{"formula": "cubic InPtTi6", "sg": "Pm-3", "xc": "GGA-PBEsol", "volume [Å³ per atom]": 16}
{"formula": "Cs2Cu3SnF12", "sg": "P21/c", "xc": "r2SCAN+U", "volume [Å³ per atom]": 16}
{"formula": "CuAl(S0.75Se0.25)2", "sg": "I-42d", "case": "random alloy", "xc": "r²SCAN", "volume [Å³ per atom]": 19}
{"formula": "tetragonal O4SrW", "sg": "I4_1/amd", "xc": "r²SCAN", "volume [Å³ per atom]": 17}
{"formula": "monoclinic Ga4S2SeTe", "sg": "Cm", "xc": "rVV10", "volume [Å³ per atom]": 26}
{"formula": "monoclinic P6ScZr5", "sg": "C2/m", "xc": "r²SCAN", "volume [Å³ per atom]": 19}
{"formula": "CGeSi4", "sg": "Imm2", "xc": "DFT-LDA", "volume [Å³ per atom]": 16}
{"formula": "monoclinic Br2I4NaRb2Rh", "sg": "C2/m", "xc": "PET-MAD-S 1.6 (machine-learned potential)", "volume [Å³ per atom]": 38}
{"formula": "Ba2PdAu", "sg": "P4/mmm", "xc": "r²SCAN", "volume [Å³ per atom]": 30}
{"formula": "TiNiCuAl", "sg": "F-43m", "xc": "MACE-MPA-0 (machine-learned potential)", "volume [Å³ per atom]": 13}
{"formula": "monoclinic Cu3LaP2", "sg": "C2/m", "xc": "r²SCAN", "volume [Å³ per atom]": 16}
{"formula": "orthorhombic AgAl4", "sg": "Immm", "xc": "r²SCAN", "volume [Å³ per atom]": 16}
{"formula": "tetragonal AlEu2Pt4Si3", "sg": "P-4m2", "xc": "r²SCAN", "volume [Å³ per atom]": 18}
{"formula": "tetragonal Hg4MgSe5", "sg": "I-4", "xc": "HSE", "volume [Å³ per atom]": 29}
{"formula": "orthorhombic AgRu2Y6", "sg": "Immm", "xc": "r²SCAN", "volume [Å³ per atom]": 26}
{"formula": "tetragonal AgCl6PuRb2", "sg": "I4/m", "xc": "r2SCAN+rVV10", "volume [Å³ per atom]": 30}
{"formula": "hexagonal C6Cr2La3", "sg": "P6_3/m", "xc": "r²SCAN", "volume [Å³ per atom]": 15}
{"formula": "tetragonal AgH2Rb", "sg": "I-42d", "xc": "r²SCAN", "volume [Å³ per atom]": 17}
{"formula": "orthorhombic CaCu2Ni2Si", "sg": "Cmmm", "xc": "r²SCAN", "volume [Å³ per atom]": 14}
{"formula": "orthorhombic O4SiTi", "sg": "Cmmm", "xc": "GGA-PBEsol", "volume [Å³ per atom]": 9}
{"formula": "trigonal In4N3P", "sg": "P3m1", "xc": "BEEF-vdW", "volume [Å³ per atom]": 19}
{"formula": "L12 Rh3Ti", "measured": "volume 13.96 Å³/atom (diffraction)", "xc": "r2SCAN+rVV10", "volume [Å³ per atom]": 14}
{"formula": "monoclinic AsP3S2Sc6", "sg": "C2/m", "xc": "r²SCAN", "volume [Å³ per atom]": 19}
{"formula": "cadmoselite (CdSe)", "case": "ε_biax = -1% in the (10-10) plane", "measured": "unstrained CdSe (P63mc): volume 28.05 Å³/atom (diffraction)", "xc": "HSEsol", "volume [Å³ per atom]": 28}
{"formula": "trigonal Cd2SeTe", "sg": "P3m1", "xc": "GGA-PBEsol", "volume [Å³ per atom]": 31}
{"formula": "SrMg2N2", "sg": "P-3m1", "xc": "r²SCAN", "volume [Å³ per atom]": 14}
{"formula": "Pb0.745Mg0.255S", "sg": "Fm-3m", "case": "random alloy", "xc": "r2SCAN+rVV10", "volume [Å³ per atom]": 24}
{"formula": "monoclinic Ge2O8SiSn", "sg": "P2/m", "xc": "vdW-DF3-opt2", "volume [Å³ per atom]": 10}
{"formula": "tetragonal AlCaPt2Si", "sg": "I-4m2", "xc": "r²SCAN", "volume [Å³ per atom]": 18}
{"formula": "monoclinic C2H10Co2F4N2O6P2", "sg": "C2/c", "measured": "volume 9.87 Å³/atom (100 K, diffraction)", "xc": "r2SCAN+rVV10", "volume [Å³ per atom]": 10}
{"formula": "monoclinic As2Se3", "sg": "C2/m", "case": "-1% axial strain in the [010] direction", "measured": "unstrained As2Se3 (C2/m): volume 23.13 Å³/atom (diffraction)", "xc": "rVV10", "volume [Å³ per atom]": 25}
{"formula": "triclinic C10H34N4Na2O22P4", "sg": "P-1", "measured": "volume 8.98 Å³/atom (193 K, diffraction)", "xc": "HSE06+D3", "remark": "doubtful: the cell isn't fully relaxed", "volume [Å³ per atom]": 9}